DFT results

| Crystal | Symmetry | Case | Method | Result | observed |
|---|---|---|---|---|---|
| ThAu2 | P6/mmm | at 4.5 GPa | PBEsol | minimum optical phonon frequency ω_min at the Γ point (imaginary modes negative) 70.03 cm⁻¹ | - |
| ZnOsO4 | P2/c | - | PBEsol | minimum optical phonon frequency ω_min at the Γ point (imaginary modes negative) 115.0 cm⁻¹ | - |
| chalcopyrite NaPN2 | I-42d | - | PBEsol | minimum optical phonon frequency ω_min at the Γ point (imaginary modes negative) 150.3 cm⁻¹; average lattice thermal conductivity at room temperature 15.73 W m⁻¹ K⁻¹; lattice thermal conductivity perpendicular to the c axis at room temperature 16.53 W m⁻¹ K⁻¹; phonon thermal conductivity along the c-axis at room temperature 14.14 W m⁻¹ K⁻¹; mean κ_lat of the monoisotopic crystal at room temperature 15.74 W m⁻¹ K⁻¹ | - |
| HfTiO4 | P4/mmm | - | LDA | minimum optical phonon frequency ω_min at the Γ point (imaginary modes negative) -313.2 cm⁻¹; average electronic part of the relative permittivity 7.690; orientationally averaged refractive index in the long-wavelength limit 2.773 | HfTiO4 (orthorhombic, Pbcn): refractive index 2.08 (film, at 550 nm, as deposited, XPS Hf:Ti 0.48:0.52) |
| NbZr₂TiN₄ | No. 123 | - | PET-OMat-S (machine-learned potential) | minimum optical phonon frequency ω_min at the Γ point (imaginary modes negative) 102.1 cm⁻¹ | - |
| SrZn₂As₂ | No. 164 | - | PBEsol | minimum optical phonon frequency ω_min at the Γ point (imaginary modes negative) 58.36 cm⁻¹; average lattice thermal conductivity at room temperature 5.027 W m⁻¹ K⁻¹; lattice thermal conductivity perpendicular to the c axis at room temperature 6.010 W m⁻¹ K⁻¹; phonon thermal conductivity along the c-axis at room temperature 3.062 W m⁻¹ K⁻¹; mean κ_lat of the monoisotopic crystal at room temperature 5.070 W m⁻¹ K⁻¹ | - |
| ZrMoN₂ | No. 187 | - | PBEsol | minimum optical phonon frequency ω_min at the Γ point (imaginary modes negative) 134.3 cm⁻¹; basal-plane ρe-ph at room temperature 72.81 μΩ cm; ρc (phonon-limited, 300 K) 95.97 μΩ cm; electron-phonon coupling constant λ 0.828; electron mean free path at room temperature 1.988 nm | - |
| ordered Sn₀.₂₅Si₀.₇₅ | No. 160 | [11-20] axis strained uniaxially by +1.5% | r2SCAN | minimum optical phonon frequency ω_min at the Γ point (imaginary modes negative) 82.13 cm⁻¹ | - |
| ordered Ga₀.₅Al₀.₅N | No. 123 | at a pressure of 10 GPa | PBEsol | minimum optical phonon frequency ω_min at the Γ point (imaginary modes negative) 235.8 cm⁻¹; average lattice thermal conductivity at room temperature 39.34 W m⁻¹ K⁻¹; lattice thermal conductivity perpendicular to the c axis at room temperature 41.63 W m⁻¹ K⁻¹; phonon thermal conductivity along the c-axis at room temperature 34.76 W m⁻¹ K⁻¹; mean κ_lat of the monoisotopic crystal at room temperature 39.69 W m⁻¹ K⁻¹ | - |
| TiRhAl₂ | No. 187 | - | r2SCAN | minimum optical phonon frequency ω_min at the Γ point (imaginary modes negative) 136.0 cm⁻¹ | - |
| NbCo₂Al | No. 123 | - | SevenNet-0 (machine-learned potential) | minimum optical phonon frequency ω_min at the Γ point (imaginary modes negative) 84.67 cm⁻¹ | - |
| A15 V₃Sb | - | - | PBE | minimum optical phonon frequency ω_min at the Γ point (imaginary modes negative) 104.0 cm⁻¹ | - |
| B1 ScSb | - | (110) in-plane biaxial strain of +1% | PBE | minimum optical phonon frequency ω_min at the Γ point (imaginary modes negative) 191.4 cm⁻¹ | - |
| wurtzite GaAs | - | - | SevenNet-0 (machine-learned potential) | minimum optical phonon frequency ω_min at the Γ point (imaginary modes negative) 65.34 cm⁻¹ | - |
| HfOs | Pm-3m | -1% biaxial strain in the (111) plane | MACE-MPA-0 (machine-learned potential) | minimum optical phonon frequency ω_min at the Γ point (imaginary modes negative) 136.8 cm⁻¹ | - |
| wurtzite AlP | No. 186 | - | PBEsol | minimum optical phonon frequency ω_min at the Γ point (imaginary modes negative) 99.10 cm⁻¹; average lattice thermal conductivity at room temperature 78.15 W m⁻¹ K⁻¹; lattice thermal conductivity perpendicular to the c axis at room temperature 78.44 W m⁻¹ K⁻¹; mean κ_lat of the monoisotopic crystal at room temperature 78.15 W m⁻¹ K⁻¹ | AlP (cubic, F-43m): thermal conductivity 92 W/(m K); AlP (zincblende, F-43m): thermal conductivity 0.9 W/(cm K) |
| ordered Sc₀.₅Al₀.₅N | No. 115 | - | PBEsol | minimum optical phonon frequency ω_min at the Γ point (imaginary modes negative) 269.7 cm⁻¹ | - |
| L12 ScPt₃ | - | - | LDA | minimum optical phonon frequency ω_min at the Γ point (imaginary modes negative) 128.3 cm⁻¹ | - |
| ordered W₀.₂₅Mo₀.₇₅ | No. 10 | - | EAM (force field) | minimum optical phonon frequency ω_min at the Γ point (imaginary modes negative) 144.5 cm⁻¹ | - |
| CsAu | No. 221 | [001] axis strained uniaxially by -3.6% | PBEsol | minimum optical phonon frequency ω_min at the Γ point (imaginary modes negative) 60.50 cm⁻¹ | - |
| ordered AlP₀.₅Sb₀.₅ | No. 156 | at a pressure of 1 GPa | PBEsol | minimum optical phonon frequency ω_min at the Γ point (imaginary modes negative) 60.60 cm⁻¹ | - |
| Mn2Fe3 | Fmmm | - | MACE-MPA-0 (machine-learned potential) | minimum optical phonon frequency ω_min at the Γ point (imaginary modes negative) 60.50 cm⁻¹ | - |
| NaPCO | No. 160 | - | PBEsol | minimum optical phonon frequency ω_min at the Γ point (imaginary modes negative) 47.36 cm⁻¹; average electronic part of the relative permittivity 2.997; orientationally averaged refractive index in the long-wavelength limit 1.731; birefringence n∥ − n⊥ relative to the optic axis 0.340 | - |
| InCuAl₂O₄ | No. 187 | at the lattice parameters of InCuGa₂O₄ | PET-OMAD-S (machine-learned potential) | minimum optical phonon frequency ω_min at the Γ point (imaginary modes negative) 68.19 cm⁻¹ | - |
| Ru₃Cu | No. 187 | - | PBEsol | minimum optical phonon frequency ω_min at the Γ point (imaginary modes negative) 104.8 cm⁻¹; basal-plane ρe-ph at room temperature 8.476 μΩ cm; ρc (phonon-limited, 300 K) 13.29 μΩ cm; electron-phonon coupling constant λ 0.359; electron mean free path at room temperature 7.431 nm | - |
| AgCu₂In | No. 187 | - | PET-OMat-S (machine-learned potential) | minimum optical phonon frequency ω_min at the Γ point (imaginary modes negative) 86.34 cm⁻¹ | - |
| BaPd₂P₂ | No. 139 | - | LDA | minimum optical phonon frequency ω_min at the Γ point (imaginary modes negative) 57.67 cm⁻¹ | - |
| hcp Sc | P63/mmc | - | PBEsol | minimum optical phonon frequency ω_min at the Γ point (imaginary modes negative) 136.7 cm⁻¹; basal-plane ρe-ph at room temperature 62.67 μΩ cm; ρc (phonon-limited, 300 K) 24.75 μΩ cm; electron-phonon coupling constant λ 0.504; electron mean free path at room temperature 2.272 nm | resistivity 70.9 μΩ cm (in the basal plane, 295 K, handbook value), resistivity 30 μΩ cm (hcp, along c, 298 K) |
| ordered Ge₀.₅Si₀.₅C | No. 160 | - | PBEsol | minimum optical phonon frequency ω_min at the Γ point (imaginary modes negative) 162.7 cm⁻¹; average lattice thermal conductivity at room temperature 181.7 W m⁻¹ K⁻¹; lattice thermal conductivity perpendicular to the c axis at room temperature 212.9 W m⁻¹ K⁻¹; mean κ_lat of the monoisotopic crystal at room temperature 234.5 W m⁻¹ K⁻¹ | - |
| hexagonal Li₃Sb | - | - | PBEsol | minimum optical phonon frequency ω_min at the Γ point (imaginary modes negative) 54.03 cm⁻¹ | - |
| NiAs-type PtSn | - | - | PBEsol | minimum optical phonon frequency ω_min at the Γ point (imaginary modes negative) 76.83 cm⁻¹; basal-plane ρe-ph at room temperature 6.172 μΩ cm; ρc (phonon-limited, 300 K) 14.19 μΩ cm; electron-phonon coupling constant λ 0.349; electron mean free path at room temperature 14.16 nm | - |
| SnZnSe₂ | No. 166 | - | PET-OMat-S (machine-learned potential) | minimum optical phonon frequency ω_min at the Γ point (imaginary modes negative) -51.04 cm⁻¹ | - |